PET-OMAD-S (machine-learned potential) run on HgPb₅Se₆ (C2/m) (remark: without LO-TO splitting) finished: top optical phonon = 142 cm-1
r²SCAN run on Al₅In₂Sb₄As₃ (R3m), P = 2 GPa (remark: without LO-TO splitting) finished: top optical phonon = 381 cm-1
PET-OMat-S (machine-learned potential) run on PbMn₄Sr₂Ge₃ (Amm2) (remark: without LO-TO splitting) finished: top optical phonon = 245 cm-1
PBEsol run on Ga₆RhLa (P4/mmm) (remark: without LO-TO splitting) finished: top optical phonon = 261 cm-1
BLYP run on HfPt2O6 (P-31m) (remark: without LO-TO splitting) finished: top optical phonon = 696 cm-1
PBEsol run on Mg2Cu3S4Te (R3m) (remark: without LO-TO splitting) finished: top optical phonon = 402 cm-1
r²SCAN run on MnAl12 (Im-3) (remark: without LO-TO splitting) finished: top optical phonon = 364 cm-1
HSE06 run on Hg₂Au₂YMg (P3̄m1), using the MgYAu₂Zn₂ cell parameters (remark: without LO-TO splitting) finished: top optical phonon = 240 cm-1
PET-OMat-S (machine-learned potential) run on Mn₃NbTi₂ (P4/mmm) (remark: without LO-TO splitting) finished: top optical phonon = 277 cm-1
HSE06 run on praseodymium oxytelluride (I4/mmm) (remark: without LO-TO splitting) finished: top optical phonon = 474 cm-1
r²SCAN run on BaSr4Ti5O15 (P4/mmm) (remark: has imaginary modes; without LO-TO splitting) finished: top optical phonon = 777 cm-1; vs expt.: Ba0.2Sr0.8TiO3 (alloy, R3m): highest zone-centre phonon 541 cm⁻¹ (10 K, Raman)
r²SCAN run on Ta₂SnMg₂O₈ (C2/c) (remark: has imaginary modes; without LO-TO splitting) finished: top optical phonon = 810 cm-1
SevenNet-0 (machine-learned potential) run on ZnNa₂GeS₃Te (Cm) (remark: without LO-TO splitting) finished: top optical phonon = 348 cm-1
r²SCAN run on cuprous chromite (R3̄m) (remark: without LO-TO splitting) finished: top optical phonon = 700 cm-1; vs expt.: highest zone-centre phonon 703 cm⁻¹ (3-layer polytype, powder, Raman)
r²SCAN run on Sc2CF2 (P-3m1) (remark: without LO-TO splitting) finished: top optical phonon = 666 cm-1
r2SCAN+rVV10 run on AgBa₂P (R3̄m) (remark: without LO-TO splitting) finished: top optical phonon = 199 cm-1
rVV10 run on Al₂PtNi (P4/mmm), +1.6% [001] uniaxial strain, lateral dimensions fixed (remark: without LO-TO splitting) finished: top optical phonon = 313 cm-1
r²SCAN run on AlMoGe (P3₂12), using the MoSiGe cell parameters (remark: without LO-TO splitting) finished: top optical phonon = 383 cm-1
PBEsol run on Cs2CaMg2S4 (C2/m) (remark: without LO-TO splitting) finished: top optical phonon = 389 cm-1
r2SCAN+U run on cerium formate (R3m) (remark: without LO-TO splitting) finished: top optical phonon = 3028 cm-1; vs expt.: Ce(HCO2)3 (R3m): highest zone-centre phonon 2910 cm⁻¹ (nanostructure, FT-IR absorption)
PBEsol run on InAu₃Sb₂ (I4/mmm), [100]–[001] shear strain: +5.4% (remark: without LO-TO splitting) finished: top optical phonon = 145 cm-1
r²SCAN run on VCa₂AsO₇ (Cm), ε_[100] = +1%, uniaxial (remark: without LO-TO splitting) finished: top optical phonon = 931 cm-1
r2SCAN+D3(BJ)-ATM run on ordered Mg₀.₂₅Cd₀.₂₅Zn₀.₅S (Amm2) (remark: without LO-TO splitting) finished: top optical phonon = 355 cm-1
PBEsol run on ordered In₀.₅Ga₀.₅P₀.₅As₀.₅ (R3m), (0001)-plane biaxial strain: -4.5% (remark: without LO-TO splitting) finished: top optical phonon = 371 cm-1